{"compound": "ilmenite-type manganese metatitanate", "method": "r2SCAN", "wavenumber of the lowest-lying optical phonon at the Brillouin zone centre (negative if imaginary) [cm⁻¹]": 163.1}
{"compound": "largely disordered Pb3Nb on a-Al2O3, interfacial oxygen 2 nm⁻²", "method": "r2SCAN with HSE06 band edges", "remark": "a learned potential made the glass; doubtful", "Schottky barrier Φp [eV]": 3.721}
{"compound": "NbMnN", "space_group": "P4/nmm", "system": "double counting: following, bands: pbesol, kelvin: 600", "method": "PBEsol+DMFT at 600 K", "magnetic-ion character at the poorer band edge in DMFT, set to 0 if gapless or if a wide band determines the gap [%]": 0.00}
{"compound": "AlInSc2N4", "space_group": "Pm", "system": "ε_[010] = -1%, uniaxial", "method": "MACE-MPA-0 (machine-learned potential)", "E_strained − E_unstrained [meV atom⁻¹]": 0.598, "uniaxial stress σ (positive in tension) [GPa]": -1.430}
{"compound": "Zr3Hf6O", "space_group": "Cmc21", "method": "r2SCAN", "mean Bader effective charge QB of Hf [e]": -0.04, "mean Bader effective charge QB of Zr [e]": 0.58, "mean Bader effective charge QB of O [e]": -1.51}
{"compound": "Na4OAt2", "space_group": "I4/mmm", "method": "r2SCAN+rVV10", "average atomic basin volume of sodium from Bader analysis [Å^3]": 9.7, "average atomic basin volume of oxygen from Bader analysis [Å^3]": 22.4, "average atomic basin volume of astatine from Bader analysis [Å^3]": 58.2}
{"compound": "ZnRa2N2", "space_group": "I4/mmm", "method": "r2SCAN shifted to the HSE06 gap", "n(0)": 2.47, "electronic contribution to the dielectric constant": 6.11, "n(589 nm)": 2.74, "birefringence Δn at long wavelengths": 0.547, "refractive-index anisotropy at 589 nm": 0.340, "direct absorption onset at α = 1 μm⁻¹ [eV]": 1.56}
{"compound": "Ga2AlN3", "space_group": "Imm2", "method": "HSE06", "calculated smallest direct band-gap energy Eg,dir [eV]": 3.81, "calculated electronic band gap Eg with SOC included [eV]": 3.81, "observed": "Ga2AlN3 (alloy, P63mc): band gap 4.09 eV (film, photoluminescence peak)"}
{"compound": "PdNi4Se8", "space_group": "C2/m", "method": "r2SCAN", "perceptual lightness L*": 81, "CIELAB red-green coordinate a*": 1, "CIELAB b* (+ yellow, − blue)": 5, "metric chroma C*ab": 5}
{"compound": "InPt2Ba2", "space_group": "C2/c", "method": "r2SCAN", "real part of the dielectric function at 633 nm": -3.3, "imaginary part of the dielectric function at 633 nm": 17}
{"compound": "Ge5Si11", "space_group": "Cm", "system": "point defect In_Ge, 2a (0.87, 0, 0.06), allowed μi giving the lowest defect ΔHf", "method": "r2SCAN with HSE06 band edges", "defect formation energy at the valence band maximum (q = 0) [eV]": 1.39, "defect formation energy at the valence band maximum (q = -1) [eV]": 1.52}
{"compound": "Zn2SiS4", "space_group": "I-42m", "method": "r2SCAN", "electronic contribution to the dielectric constant": 5.12, "ε0 − ε∞": 2.92, "index of refraction": 2.26, "birefringence Δn": 0.020, "sub-bandgap reflectance": 0.150, "optical polarizability [Å³ per formula unit]": 20.0}
{"compound": "Mn2Co3Ga", "space_group": "P-3m1", "method": "r2SCAN", "modulus of rigidity [GPa]": 107, "Young modulus [GPa]": 267, "negative ratio of transverse to axial strain": 0.25, "ρ [g cm⁻³]": 8.49, "incompressibility K [GPa]": 177, "A^U": 0.91}
{"compound": "ZrMn2Na3Te6", "space_group": "C2/m", "method": "HSE06", "calculated spin-resolved band gap (one channel) [eV]": 1.32}
{"compound": "TaCrBa2O6", "space_group": "P63/mmc", "method": "HSE06", "magnitude of the largest Cr magnetic moment within atomic spheres [μB]": 2.39}
{"compound": "GaBiSr2Se5", "space_group": "Cmc21", "method": "r2SCAN+rVV10", "upper limit of the phonon spectrum [cm⁻¹]": 284, "maximum longitudinal phonon frequency at the Gamma point [cm⁻¹]": 284, "mean phonon frequency [cm⁻¹]": 123, "Debye temp. (from avg. phonon frequency) [K]": 236, "max. phononic bandgap width [cm⁻¹]": 20, "ZPVE [meV atom⁻¹]": 22.9}
{"compound": "CoRb2Te3O12", "space_group": "R-3m", "method": "r2SCAN+U", "calculated energy band gap [eV]": 1.5}
{"compound": "CdMgSe2", "space_group": "Cm", "method": "r2SCAN", "remark": "signs depend on the cell's orientation", "second-order non-linear optical coefficient d11 [pm/V]": -13.6, "second-order non-linear optical coefficient d32 [pm/V]": 11.2, "second-order non-linear optical coefficient d13 [pm/V]": 7.59, "second-order non-linear optical coefficient d12 [pm/V]": 6.09, "second-order non-linear optical coefficient d33 [pm/V]": -6.02, "second-order non-linear optical coefficient d31 [pm/V]": -5.23}
{"compound": "hexagonal close-packed titanium", "system": "ε_[11-20] = +1%, uniaxial", "method": "r2SCAN", "wavenumber of the lowest-lying optical phonon at the Brillouin zone centre (negative if imaginary) [cm⁻¹]": 146.7}
{"compound": "Y5N4", "space_group": "I4/mmm", "method": "r2SCAN", "ρ [g cm⁻³]": 5.62, "decomposition energy ΔEd (compound minus competing phases) [meV atom⁻¹]": 40, "atomisation energy per atom [eV per atom]": 6.12, "DOS at EF [per eV per atom]": 0.27}
{"compound": "VSbO4", "space_group": "I41md", "method": "HSE06", "calculated energy band gap [eV]": 1.7}
{"compound": "a-(TiO2)0.837(Nb2O5)0.163", "method": "r2SCAN+rVV10", "remark": "a learned potential made the glass; this method failed its lab check; its conductivities tend to be low", "thermal conductivity (Allen-Feldman, 600 K) [W/mK]": 1.23}
{"compound": "Ni7HfAs2", "space_group": "I4/mmm", "method": "r2SCAN", "lattice parameter a [Å]": 3.698, "cell parameter along the c axis [Å]": 19.02, "ρ [g cm⁻³]": 9.436, "mean NN distance [Å]": 2.401, "minimum atomic pair distance r_min [Å]": 2.346}
{"compound": "Zn7NiCa2", "space_group": "C222", "system": "point defect Au_Zn (site 2 of 5), substituted fraction x = 1/21", "method": "PBEsol", "remark": "doubtful", "density of electronic states g(E) within roughly 0.4 eV on either side of the Fermi level [states/eV per atom]": 0.462}
{"compound": "Cr2K2GeS6", "space_group": "C2/m", "method": "r2SCAN shifted to the HSE06 gap", "n(0)": 2.51, "electronic contribution to the dielectric constant": 6.28, "n(589 nm)": 2.78, "birefringence Δn at long wavelengths": 0.340, "refractive-index anisotropy at 589 nm": 0.559, "direct absorption onset at α = 1 μm⁻¹ [eV]": 2.42}
{"compound": "BeP2(110)/Sr2NI(11-20) interface", "method": "r2SCAN+rVV10 with HSE06 band edges", "Ev(film) - Ev(substrate) [eV]": 0.73, "Ec(film) - Ec(substrate) [eV]": -0.52}
{"compound": "InMg2AgSe4", "space_group": "I-42m", "system": "point defect v_Se, defect formation energy minimized over growth conditions", "method": "r2SCAN+rVV10 with HSE06 band edges", "remark": "further charges may be stable", "formation energy ΔEf with the Fermi level at the center of the bandgap [eV]": 2.38}
{"compound": "CdCe2N2Se2", "space_group": "P42/nmc", "method": "r2SCAN", "electron occupation of the 5d subshell per cerium atom": 1.8, "normalized first moment of the occupied Ce 5d projected density of states about the VBM [eV]": -2.74, "electron occupation of the 4f subshell per cerium atom": 1.0, "normalized first moment of the occupied Ce 4f projected density of states about the VBM [eV]": -1.25, "electron occupation of the 4d subshell per cadmium atom": 10, "normalized first moment of the occupied Cd 4d projected density of states about the VBM [eV]": -8.33}
{"compound": "GaOsNbMg", "space_group": "F-43m", "method": "r2SCAN", "formation energy per atom [eV per atom]": -0.3}
{"compound": "In3CuAg4", "space_group": "P3m1", "method": "r2SCAN", "formation energy per atom [eV per atom]": 0.1}
{"compound": "Cu3AsS4", "space_group": "P-43m", "system": "ε_[001] = +2%, uniaxial", "method": "PBEsol", "calculated energy band gap [eV]": 0.0, "observed": "unstrained Cu3AsS4 (phase not stated): band gap 1.24 eV (298 K)"}
{"compound": "InAuPd2", "space_group": "Pmma", "method": "r2SCAN", "calculated electronic band gap Eg with SOC included [eV]": 0.00}